First-principles data

Compound  Space group  Case  lab value  Method  Remark  Result
Li5TaO5  C2/m  at 300 K  -  DFT (r2SCAN)  -  phonon frequency below which 50% of the heat is carried for a grain size of 100 nm 95 cm⁻¹; phonon frequency below which 90% of the heat is carried for a grain size of 100 nm 335 cm⁻¹
filled Re3B-type V<sub>3</sub>PN  -  -  Debye temperature 489 K (polycrystal, calorimetric, T^3 term of low-temperature heat capacity)  DFT (r2SCAN)  metallic, and in good metals electrons carry most of the heat  electronic contribution to the thermal conductivity (WF law, PBEsol, 300 K) 10 W m-1 K-1; Pugh's ductility index (B/G) 2.06; P-wave velocity V<sub>P</sub> 8.27 km/s; S-wave velocity V<sub>S</sub> 4.49 km/s; average speed of sound 5.01 km/s; T<sub>D</sub> 671 K; κ<sub>ph</sub>,min 1.9 W m-1 K-1
Ni<sub>2</sub>ZnAl  P4/mmm, no. 123  -  -  DFT (r2SCAN)  -  incompressibility 173 GPa
ordered Mg<sub>0.5</sub>Zn<sub>0.5</sub>Te  P3m1, no. 156  free holes  -  HSE06 + spin-orbit coupling  -  Seebeck coefficient (1e+18 cm⁻³ doping, 300 K) 428 uV/K; Seebeck coefficient (1e+19 cm⁻³ doping, 300 K) 244 uV/K; Seebeck coefficient (1e+20 cm⁻³ doping, 300 K) 120 uV/K; Seebeck coefficient (1e+21 cm⁻³ doping, 300 K) 32 uV/K
R-3m TlBiS2(01-12) on I-42m Cu2CdSnTe4(101)  -  -  -  r²SCAN+rVV10 with HSE06 band edges  -  valence band offset E<sub>v</sub>(TlBiS<sub>2</sub>) − E<sub>v</sub>(Cu<sub>2</sub>CdSnTe<sub>4</sub>) -0.549 eV; conduction band offset E<sub>c</sub>(TlBiS<sub>2</sub>) − E<sub>c</sub>(Cu<sub>2</sub>CdSnTe<sub>4</sub>) -0.664 eV
Sr<sub>6</sub>UO<sub>8</sub>  Fm-3m, no. 225  300 K  -  r²SCAN+U  -  median heat-carrier MFP 46 nm; median group velocity v<sub>g</sub> of the heat carriers 2.9 km/s; κ-weighted median phonon relaxation time 15 ps
ordered Ge<sub>0.125</sub>Si<sub>0.875</sub>  P-4m2, no. 115  (001) in-plane biaxial strain of +4.5%  -  GFN1-xTB (tight binding)  -  cell volume per atom 23 Å^3/atom
BaGa<sub>4</sub>O<sub>7</sub>  Pmn2<sub>1</sub>, no. 31  -  -  DFT (LDA)  doubtful: it includes the strain energy of another functional's geometry  formation enthalpy -2.4 eV/atom
YZrSn  P4/nmm, no. 129  -  -  DFT (r2SCAN)  -  shear modulus 39 GPa; elastic modulus (E) 99 GPa
AgReO<sub>4</sub>  I-4, no. 82  -  -  MACE-MPA-0 (machine-learned potential)  -  isotropic shear modulus μ (Hill approximation) 4.49 GPa; Young's modulus (Voigt–Reuss–Hill average) 11.93 GPa; C11 19.52 GPa; C12 5.59 GPa; C13 9.98 GPa; C33 15.01 GPa
half-Heusler ZrRuTe  -  -  -  DFT (r2SCAN)  -  incompressibility 151 GPa
CrNbSe<sub>4</sub>S  P2<sub>1</sub>/m, no. 11  -  -  r²SCAN+rVV10  -  Cr 3d orbital occupancy per atom 4.8; occupied Cr 3d band center relative to the Fermi level -2.07 eV; Nb 4d orbital occupancy per atom 4.0; Se 4p orbital occupancy per atom 4.3; occupied Se 4p band center relative to the Fermi level -3.22 eV; S 3p orbital occupancy per atom 4.5